Computed values

[HSE06] InGa4AlP6 in Pmm2, +2% uniaxial strain along [001]: theoretical smallest direct gap = 2.327 eV, directionally averaged hole effective mass (harmonic mean) = 0.255 m_e, E(ε) − E(0) = 2.535 meV/atom, σ (uniaxial, tension positive) = 2.007 GPa
[GW (G0W0 from HSE06)] CaAl2S4 in I422: theoretical smallest direct gap = 5.732 eV [lab value: CaAl2S4 (Fddd): band gap = 4.63 eV (single crystal, 300 K, optical energy gap)]
[HSE06] monoclinic Pb3CdSeTe3 in Cm: theoretical smallest direct gap = 1.275 eV
[revM06] orthorhombic Al2S2Se in Immm: theoretical smallest direct gap = 3.895 eV